crystal & space group & system & method & remark & result & expt. \\
\hline
PaN(110) (Fm-3m)/TiCoSb(110) (F-43m) Schottky contact & - & - & r2SCAN+rVV10 with HSE06 band edges & this method failed a lab check: a barrier's change between two metals on one substrate & φBn 0.63 eV; φBp 0.77 eV & - \\
cubic NpO8Ra6 & Fm-3m, #225 & - & HSE06 & - & calculated Eg (direct) 0.51 eV & - \\
AlB2-type B2Sc & - & - & r2SCAN & - & bulk modulus K 196 GPa & bulk modulus = 196 GPa (powder, high-pressure X-ray diffraction) \\
rhombohedral ordered Ga1.5Al0.5O3 & R-3, #148 & positive charge carriers (holes) & HSE06 + SOC & - & thermoelectric power (TEP) at 900 K with doping of 1e+18 per cubic centimetre 863 μV/K; thermoelectric power (TEP) at 900 K with doping of 1e+19 per cubic centimetre 665 μV/K; thermoelectric power (TEP) at 900 K with doping of 1e+20 per cubic centimetre 466 μV/K; thermoelectric power (TEP) at 900 K with doping of 1e+21 per cubic centimetre 271 μV/K & - \\
cubic Ba2FeO6Sn & Fm-3m, #225 & - & r2SCAN+U & - & magnitude of ms(Fe) with SOC 3.66 μ_B; net spin moment μS from a spin-orbit calculation 4.00 μB per formula unit & - \\
BaNd2CoO5 & Immm & - & r2SCAN+U & - & elastic constant C44 37.1 GPa; elastic constant C55 79.0 GPa; elastic constant C66 34.8 GPa & - \\
monoclinic O8RbV3 & P21/m, #11 & - & r2SCAN & - & r2SCAN Eg w/o SOC 2.31 eV & - \\
hexagonal ScY5 & P-62m, #189 & - & r2SCAN & - & average Bader charge of Y 0.21 e; average Bader charge of Sc -0.54 e & - \\
CoRuP & Pnma & - & r2SCAN & metallic, and in good metals electrons carry most of the heat & ratio of bulk modulus to shear modulus 2.25; vl 6.67 km s⁻¹; shear wave velocity 3.52 km s⁻¹; Debye velocity 3.94 km s⁻¹; Debye characteristic temperature 518 K; minimum lattice thermal conductivity 1.5 W/(m·K) & - \\
monoclinic ordered Mg0.125Zn0.875O & Cm, #8 & - & r2SCAN & - & lattice thermal conductivity along the a axis at 300 K from the Boltzmann transport equation with r2SCAN 28.12 W/(m·K); κL along b at 300 K (r2SCAN, phonon BTE) 26.08 W/(m·K); phonon thermal conductivity along the c axis at 300 K from r2SCAN Boltzmann transport calculations 28.19 W/(m·K); Λ50 at 300 K (phonon BTE, r2SCAN) 157.1 nm; r2SCAN-BTE orientationally averaged lattice thermal conductivity at 300 K in the isotopically pure limit 29.24 W/(m·K); 4ph scattering rate Γ_4ph normalised by the total rate for heat-carrying modes at 300 K (BTE with r2SCAN force constants) 9.5 % & - \\
monoclinic Au6HfMg & C2/m, #12 & - & r2SCAN & - & average Bader charge of Mg 1.65 e; average Bader charge of Hf 1.94 e; average Bader charge of Au -0.60 e & - \\
monoclinic CN3Ti8 & C2/m, #12 & - & r2SCAN & - & mass density 4.82 g cm⁻³; energy relative to the most stable decomposition products 37 meV per atom; E_coh 6.20 eV per atom; electronic density of states at the Fermi level N(EF) 0.61 per eV per atom & - \\